DFT results

## Sn3Co2Te3 (space group R-3, no. 148)
r2SCAN meta-GGA results
volume: 23.8 Å³ per atom

## AlCaSr2 (space group P4mm, no. 99)
DFT (PBEsol) results
volume: 37.7 Å³ per atom

## C7H7NO2S4 (space group P21/c, no. 14), at 3 GPa
r2SCAN+D3(BJ) results
volume: 10.4 Å³ per atom
experimental value: C7H7NO2S4 (P21/c) at ambient pressure: volume 11.97 Å³/atom (100 K, diffraction)

## FeYb2SbO7 (space group Imma, no. 74)
r2SCAN+U results
volume: 11.9 Å³ per atom

## sodium monouranate (Na2UO4) (space group P2/m, no. 10)
r2SCAN+rVV10 results
volume: 15.1 Å³ per atom
experimental value: Na2UO4 (Pccn): volume 14.49 Å³/atom (diffraction)

## HfYK2S4 (space group P2/m, no. 10)
r2SCAN meta-GGA results
volume: 23.8 Å³ per atom

## Mo2HfTaP4 (space group Amm2, no. 38)
r2SCAN meta-GGA results
volume: 15.6 Å³ per atom

## NpLuBa2O6 (space group Fm-3m, no. 225)
r2SCAN meta-GGA results
volume: 16.1 Å³ per atom

## SrMn2P2O8 (space group R-3, no. 148)
r2SCAN+U results
volume: 11.8 Å³ per atom

## GaInAu2La (space group P4/nmm, no. 129)
r2SCAN meta-GGA results
volume: 22.6 Å³ per atom

## Hf2ZrO (space group Cmmm)
r2SCAN meta-GGA results
volume: 17.3 Å³ per atom

## NiCoZr4P2 (space group Pm, no. 6)
r2SCAN meta-GGA results
volume: 16.7 Å³ per atom

## AuNi2Y6 (space group Immm, no. 71)
r2SCAN meta-GGA results
volume: 24.5 Å³ per atom

## Sc2HfNi9 (space group P63/mmc)
r2SCAN meta-GGA results
volume: 12.8 Å³ per atom

## HfVGe4 (space group C2/m)
PET-OMat-S (machine-learned potential) results
volume: 16.5 Å³ per atom

## AuLa2Sb4 (space group P-4m2, no. 115)
r2SCAN+rVV10 results
volume: 28.8 Å³ per atom

## Ga2Pt4MgLa (space group R-3m, no. 166)
r2SCAN meta-GGA results
volume: 17.9 Å³ per atom

## magnesium silicofluoride (MgSiF6) (space group P-31c, no. 163)
r2SCAN meta-GGA results
volume: 10.6 Å³ per atom

## La2Sc2O5 (space group Imma)
r2SCAN meta-GGA results
volume: 14.6 Å³ per atom

## Ti5Ge2Si3 (space group P2/m, no. 10), at 4.5 GPa
r2SCAN meta-GGA results
volume: 14.4 Å³ per atom

## palmierite-type Ba3P2O8
PET-OMAD-S (machine-learned potential) results
volume: 14.5 Å³ per atom
experimental value: volume 14.63 Å³/atom (300 K, diffraction)

## Sn2PbGeTe4 (space group P2/m, no. 10)
r2SCAN+rVV10 results
volume: 31.0 Å³ per atom

## V10SrO15 (space group Cmce, no. 64), +2% uniaxial strain along [010]
MACE-MPA-0 (machine-learned potential) results
volume: 11.5 Å³ per atom
experimental value: unstrained V10SrO15 (Cmce): volume 10.29 Å³/atom (diffraction)

## AgYBa2O4 (space group P4/mmm, no. 123), at 5 GPa
PET-OMat-S (machine-learned potential) results
volume: 19.5 Å³ per atom

## ScY3Te4 (space group Cmmm, no. 65)
r2SCAN+rVV10 results
volume: 28.0 Å³ per atom

## chalcopyrite BeSiAs2 (space group I-42d, no. 122)
B3LYP results
volume: 19.5 Å³ per atom

## AuCuK2I6 (space group I4/mmm, no. 139)
PET-OMAD-S (machine-learned potential) results
volume: 36.9 Å³ per atom

## SnCuP (space group C2/m, no. 12)
r2SCAN+rVV10 results
volume: 20.5 Å³ per atom

## BaAgTlF6 (space group P312, no. 149)
r2SCAN meta-GGA results
volume: 19.2 Å³ per atom

## K2CdBr2Cl2 (space group C2/m), -2.25% biaxial strain in the (001) plane
HSE06 hybrid DFT results
volume: 30.6 Å³ per atom

## calcium metagermanate perovskite (space group Pnma, no. 62)
r2SCAN+D4 results
volume: 10.3 Å³ per atom
experimental value: volume 10.32 Å³/atom (diffraction)

## Mg3Pd2In (space group P4/mmm)
r2SCAN meta-GGA results
volume: 17.9 Å³ per atom